DFT results

a-Al0.8Ca0.2O1.2N0.13/GaN
functional: r²SCAN with hybrid band edges
remark: a learned potential made the glass; this method failed a lab check: barrier for electrons
ΔEc (Al0.8Ca0.2O1.2N0.13 relative to GaN): 2.204 eV

Hf4O (space group No. 148)
functional: r2SCAN meta-GGA
electronic DOS at the Fermi energy: 0.23 per eV per atom

antifluorite K2O
functional: LAK
V/N: 21.6 A^3/atom
experiment: volume 22.22 Å³/atom (diffraction)

AsCuF6 (space group No. 148), (10-17) surface plane
functional: r2SCAN meta-GGA
remark: perhaps lowered by a distortion
surface formation energy: 0.17 J m-2

Bi2Cs4O5 (space group No. 8)
functional: r²SCAN+rVV10
mean atoms-in-molecules (AIM) charge on Cs: 0.82 e
mean atoms-in-molecules (AIM) charge on Bi: 1.53 e
mean atoms-in-molecules (AIM) charge on O: -1.27 e

Mg3BN3 (space group P4/mmm)
functional: r2SCAN meta-GGA
gravimetric heat capacity (T = 300 K): 0.993 J/g·K

C28H32ClCuN8S4 (space group No. 82)
functional: r²SCAN with spin–orbit coupling
spin-orbit-induced spin splitting in the valence band: 0.00 meV
spin-splitting energy ΔE (CB): 0.00 meV

B-Nb2O5, hole-type charge carriers
functional: r²SCAN with spin–orbit coupling
thermopower S with 1e+18 carriers/cm³ at room temperature: 675 μV K⁻¹
thermopower S with 1e+19 carriers/cm³ at room temperature: 476 μV K⁻¹
thermopower S with 1e+20 carriers/cm³ at room temperature: 281 μV K⁻¹
thermopower S with 1e+21 carriers/cm³ at room temperature: 107 μV K⁻¹

Ca3K2O10Si3 (space group No. 15)
functional: r2SCAN meta-GGA
stiffness matrix element C44: 44.5 GPa
stiffness matrix element C55: 49.6 GPa
stiffness matrix element C66: 58.0 GPa
stiffness matrix element C15: -6.4 GPa
stiffness matrix element C25: -18.7 GPa
stiffness matrix element C35: -11.0 GPa

ClF2In (space group No. 136)
functional: r2SCAN meta-GGA
magnitude of the Cl quadrupole coupling constant: 26.1 MHz
highest zero-field quadrupole resonance frequency of the Cl nuclei: 13.8 MHz
principal component of the electric field gradient at the fluorine site: 12.8 ×10²¹ V/m²
F quadrupolar asymmetry parameter ηQ: 0.19

Au3Ba2Pd (space group No. 25)
functional: r2SCAN meta-GGA
barium 5d density of states at the Fermi energy per eV per barium atom: 0.38
palladium 4d density of states at the Fermi energy per eV per palladium atom: 0.21
gold 5d density of states at the Fermi energy per eV per gold atom: 0.058

AgLaSe3Sn (space group No. 11)
functional: r²SCAN+rVV10
average QTAIM atomic volume of Ag: 19.5 Å^3
average QTAIM atomic volume of La: 22.2 Å^3
average QTAIM atomic volume of Sn: 23.1 Å^3
average QTAIM atomic volume of Se: 31.9 Å^3

BaPd3F9 (space group C2221)
functional: r2SCAN meta-GGA
electron effective mass along a: 25 m_e

Ba2SeS2 (space group C2/m)
functional: r2SCAN meta-GGA
CBM effective mass: 0.43 m_e

C5N3Zr8 (space group No. 166)
functional: r2SCAN meta-GGA
average QTAIM atomic volume of Zr: 11.4 Å^3
average QTAIM atomic volume of C: 14.4 Å^3
average QTAIM atomic volume of N: 13.2 Å^3

AgAl6Ti (space group No. 187)
functional: r2SCAN meta-GGA
principal component of the electric field gradient at the titanium site: -0.59 ×10²¹ V/m²
Ti quadrupolar asymmetry parameter ηQ: 0.00
magnitude of the Ti quadrupole coupling constant: 3.54 MHz
highest zero-field quadrupole resonance frequency of the Ti nuclei: 0.758 MHz
principal component of the electric field gradient at the silver site: 0.42 ×10²¹ V/m²
Ag quadrupolar asymmetry parameter ηQ: 0.00

LiFeRh4Al6 (space group P4/mmm)
functional: DFT (PBEsol)
volumetric mass density: 6.86 g/cm³
energy relative to the most stable decomposition products: 34 meV/atom
density of states at the Fermi energy: 0.34 per eV per atom

IrSe5W (space group No. 2)
functional: r²SCAN+rVV10
remark: the magnetic order is undecided
maximum local magnetic moment: 0.11 μ_B
magnetic polarization J: 0.01 T
absolute value of the spin polarization at EF: 11 %

AgLaOS (space group No. 100)
functional: r²SCAN with spin–orbit coupling
spin-orbit-induced spin splitting in the valence band: 0.00 meV
spin-splitting energy ΔE (CB): 0.00 meV
spin-splitting coefficient α for conduction electrons: 0.06 eV Å

YIrGe (space group Pnma)
functional: r2SCAN meta-GGA
stiffness matrix element C11: 231 GPa
stiffness matrix element C12: 70.9 GPa
stiffness matrix element C13: 108 GPa
stiffness matrix element C22: 245 GPa
stiffness matrix element C23: 128 GPa
stiffness matrix element C33: 214 GPa

alpha-Mn3O4, 300 K
functional: r²SCAN+U
frequency at 50% cumulative lattice thermal conductivity: 81 1/cm
frequency at 90% cumulative lattice thermal conductivity: 253 1/cm

AgGeO5Sb (space group No. 15), Ag-site vacancy, at the defect's most favorable μ limit
functional: r²SCAN with HSE06 band edges
remark: further charges may be stable
formation energy in the 0 charge state with the Fermi level at the valence band maximum: 0.81 eV
formation energy in the -1 charge state with the Fermi level at the valence band maximum: 1.86 eV

S2Se2Sn3 (space group No. 12)
functional: GW (G0W0@r²SCAN)
computed Eg^dir: 1.58 eV
quasiparticle renormalization factor Z at the VBM: 0.76
QP weight at the CBM: 0.78
computed Eg (with SOC): 1.19 eV
computed minimum vertical band gap in the presence of SOC: 1.56 eV

InN4Sc2Y (space group No. 47)
functional: PET-OMat-S (machine-learned potential)
lowest zone-centre optic mode frequency (negative when imaginary): 109.9 1/cm

BaCu2F2Se2Sr (space group No. 99), hole-type charge carriers
functional: HSE06 with spin–orbit coupling
thermopower S with 1e+18 carriers/cm³ at 900 K: 700 μV K⁻¹
thermopower S with 1e+19 carriers/cm³ at 900 K: 502 μV K⁻¹
thermopower S with 1e+20 carriers/cm³ at 900 K: 307 μV K⁻¹
thermopower S with 1e+21 carriers/cm³ at 900 K: 130 μV K⁻¹

Ga2IrMn2RhTi2 (space group No. 115), 193Ir Mössbauer spectrum
functional: r2SCAN meta-GGA
Ir isomer shift relative to Ir metal: 0.65 mm/s

NaAmPO4 (space group P3m1)
functional: r2SCAN meta-GGA
NN P–O separation: 1.52 angstrom
NN Na–O separation: 2.20 angstrom
NN Am–O separation: 2.42 angstrom

alpha-TeO2 (space group P41212), at 600 K
functional: r2SCAN meta-GGA
lattice thermal conductivity (kL): 1.9 W/m·K
κL (isotopically pure): 1.9 W/m·K
lattice thermal conductivity at a grain size of 100 nm: 1.7 W/m·K
lattice contribution to the thermal diffusivity: 0.72 mm²/s
constant-volume heat capacity: 2.57 MJ/(m³ K)
specific-heat-weighted anharmonic phonon linewidth in percent of frequency: 6.7

CuS3ScSn (space group No. 40)
functional: DFT (PBEsol)
transverse acoustic velocity vT in polycrystalline form: 2.140 km/s
θD^el: 267.9 K

Cu4InSb (space group F-43m)
functional: r2SCAN meta-GGA
stiffness matrix element C11: 124 GPa
stiffness matrix element C12: 101 GPa
stiffness matrix element C44: 42.5 GPa

interface of InSb with InxGa1−xSb (x = 0.6875) grown on In0.6875Ga0.3125Sb(001)
functional: HSE06 with spin–orbit coupling
band offset CBM(In0.6875Ga0.3125Sb) − CBM(InSb): -0.084 eV
band offset VBM(InSb) − VBM(In0.6875Ga0.3125Sb): 0.071 eV
computed bandgap of InSb: 0.110 eV
computed bandgap of In0.6875Ga0.3125Sb: 0.096 eV

AsBi3Ga4 (space group No. 121)
functional: r²SCAN+rVV10
net magnetization: 0.00 μB per atom